| compound | symmetry | system | functional | remark | result | measured |
|---|---|---|---|---|---|---|
| YAuSnS3 | Cmcm, no. 63 | - | WC | doubtful: it includes the strain energy of another functional's geometry | energy of formation -1.1 eV per atom | - |
| CrB on In2AsP(001) | - | - | DFT (r2SCAN) | - | interface energy 1.79 J/m² | - |
| BaAg2SiTe3Se | Cm | - | r2SCAN and r2SCAN+rVV10 | - | electronic permittivity 7.87; ionic permittivity 4.31; refractive index 2.81; birefringence 0.332; reflectance below the gap 0.225; electronic polarisability 39.9 Å³ per formula unit | - |
| PtB | P63/mmc, no. 194 | - | Meep, on r2SCAN | - | wire-grid extinction ratio at 193 nm 22.2 dB; wire-grid transmittance at 193 nm 31 % | - |
| Eu3GaP3 | Cmce | - | r2SCAN+rVV10 | - | net moment 3.0 μB per atom | - |
| NaYTl2Cl6 (11-20) | R-3, no. 148 | slab thickness = 15.0 Å | DFT (r2SCAN) | - | surface electron affinity 3.1 eV | - |
| Ag(111) (Fm-3m)/BaF2(111) (Fm-3m) contact | - | - | r2SCAN+rVV10 with HSE06 band edges | this method failed a lab check: a barrier's change between two metals on one substrate | electron barrier 3.37 eV; hole barrier 5.47 eV | - |
| KCrF3 | P4/mmm | - | r2SCAN+U | - | bulk over shear modulus 2.56; longitudinal sound speed 5.61 km/s; transverse sound speed 2.84 km/s; mean sound speed 3.19 km/s; Debye temperature 389 K; minimum lattice thermal conductivity 1.1 W/(m K) | - |
| AgHg2BS4 | Pmn21, no. 31 | holes | HSE06+SOC | - | Seebeck coefficient at 600 K (doping 1e+18 per cm³) 673 μV/K; Seebeck coefficient at 600 K (doping 1e+19 per cm³) 475 μV/K; Seebeck coefficient at 600 K (doping 1e+20 per cm³) 282 μV/K; Seebeck coefficient at 600 K (doping 1e+21 per cm³) 120 μV/K | - |
| Hf2ZnAl3 (10-11) | R-3m, no. 166 | - | DFT (r2SCAN) | - | surface energy 1.8 J/m² | - |
| Ca2CrSbO6 | P21/c | - | r2SCAN+U | - | site moments (Cr) 2.44 μB | ordered moment 2.6 μB (for Cr, low-temperature neutron powder diffraction) |
| Cu3TeS4 | Pmn21, no. 31 | - | DFT (r2SCAN) | - | field gradient Vzz (Te) -8.86 ×10²¹ V/m²; field gradient's asymmetry (Te) 0.43 | - |
| Li2Pt(OH)6 | P-3, no. 147 | - | r2SCAN+rVV10 | - | nearest neighbours (O–H) 0.98 Å; nearest neighbours (Pt–O) 2.02 Å; nearest neighbours (Li–O) 2.04 Å | - |
| Cs2PbCl2At2 | I4/mmm, no. 139 | neutral H interstitial, vs. pure elements, 35 atoms/cell | DFT-PBEsol | - | defect formation energy 2.1 eV | - |
| TiNiRhPt | Pmmm, no. 47 | - | DFT (r2SCAN) | - | states at the Fermi level per eV per atom of its element (Ti 3d) 0.18; states at the Fermi level per eV per atom of its element (Ni 3d) 0.53; states at the Fermi level per eV per atom of its element (Rh 4d) 0.37; states at the Fermi level per eV per atom of its element (Pt 5d) 0.22 | - |
| AcHS | P63/mmc | - | DFT (r2SCAN) | - | rms displacement along one axis at 0 K (Ac) 0.030 Å; rms displacement along one axis at 0 K (H) 0.140 Å; rms displacement along one axis at 0 K (S) 0.052 Å | - |
| TiPdCuAu | I-4m2, no. 119 | - | DFT (r2SCAN) | - | site moments (Ti) 0.46 μB; site moments (Cu) 0.04 μB | - |
| NiAl(110) (Pm-3m)/GeO2(110) (P42/mnm) contact | - | - | r2SCAN+rVV10 with HSE06 band edges | this method failed a lab check: a barrier's change between two metals on one substrate | electron barrier 0.607 eV; hole barrier 3.14 eV | - |
| Pt2AuBi4 | Fd-3m, no. 227 | - | r2SCAN+rVV10 | - | interband ε2 (0.5 eV) 30; interband ε2 (0.75 eV) 39; interband ε2 (1 eV) 42; interband ε2 (1.25 eV) 25; interband ε2 (1.5 eV) 24; interband ε2 (2 eV) 29 | - |
| AcRhPO | P4/nmm, no. 129 | - | DFT (r2SCAN) | - | interband ε2 (0.5 eV) 6.2; interband ε2 (0.75 eV) 8.2; interband ε2 (1 eV) 3.4; interband ε2 (1.25 eV) 2.6; interband ε2 (1.5 eV) 1.7; interband ε2 (2 eV) 5.5 | - |
| Cs6WCl12 | R-3, no. 148 | - | r2SCAN+rVV10 | - | calculated least direct gap 0.89 eV; calculated band gap with spin-orbit coupling 0.75 eV | - |
| Ti3Sn7O20 | Cmmm | - | HSE06, with a core hole | - | range of the O 1s binding energies over the sites in HSE06 0.44 eV | - |
| TaNbO5 | P21/c, no. 14 | - | DFT (r2SCAN) | - | energy above hull 89 meV/atom; cohesive energy 6.99 eV/atom; density 4.75 g/cm³; formation energy with spin-orbit coupling -2.900 eV/atom | - |
| Mg2Pb3S5 | R-3m, no. 166 | [1-100] axis strained uniaxially by -1% | MACE-MPA-0 (machine-learned potential) | - | lowest optical phonon at the zone centre (negative if imaginary) 33.24 cm⁻¹ | - |
| BaIr2GaAs | I4mm | - | DFT (r2SCAN) | - | shear modulus 50.0 GPa; Young's modulus 123 GPa; Poisson ratio 0.23; density 10.4 g/cm³; hydrostatic bulk modulus 66.8 GPa; universal anisotropy index 1.2 | - |
| NaCuI2Br6 | P-1, no. 2 | - | r2SCAN+rVV10 | - | energy above hull 75 meV/atom; cohesive energy 2.15 eV/atom; density 4.38 g/cm³; formation energy with spin-orbit coupling -0.445 eV/atom | - |
| K3Pu3SbSe8 | R-3m | 121Sb Mössbauer spectrum | r2SCAN+rVV10 | - | isomer shift against InSb (Sb) -7.94 mm/s; quadrupole coupling (Sb) 1.84 mm/s; field gradient Vzz (Sb) -4.20 ×10²¹ V/m²; field gradient's asymmetry (Sb) 0.00 | - |
| PdIn | P213 | - | DFT (r2SCAN) | - | energy of formation -0.6 eV per atom | PdIn (Pm-3m): formation enthalpy -122.8 kJ/mol (powder, 320 K, liquid-tin solution calorimetry) |
| a-Fe75P25 | - | - | DFT (r2SCAN) | a learned potential made the glass | density 7.03 g/cm³ | - |
| Si | - | Al at a substitutional site paired with P at a substitutional site | hybrid DFT (HSE06) | - | binding energy (positive if they attract) (Al_Si(-1) + P_Si(+1) → Al_Si–P_Si(0)) 0.88 eV | - |
| KHC3O2 | P21/c, no. 14 | holes | HSE06+SOC | The holes are so heavy that they may hop rather than move in bands, which the calculation assumes | Seebeck coefficient at 600 K (doping 1e+18 per cm³) 820 μV/K; Seebeck coefficient at 600 K (doping 1e+19 per cm³) 622 μV/K; Seebeck coefficient at 600 K (doping 1e+20 per cm³) 423 μV/K; Seebeck coefficient at 600 K (doping 1e+21 per cm³) 219 μV/K | - |
| Ba2Pd3PtSn4 | P-4m2, no. 115 | - | DFT (r2SCAN) | - | mean Bader basin volume (Ba) 26.0 Å³; mean Bader basin volume (Pd) 24.0 Å³; mean Bader basin volume (Pt) 26.3 Å³; mean Bader basin volume (Sn) 23.7 Å³ | - |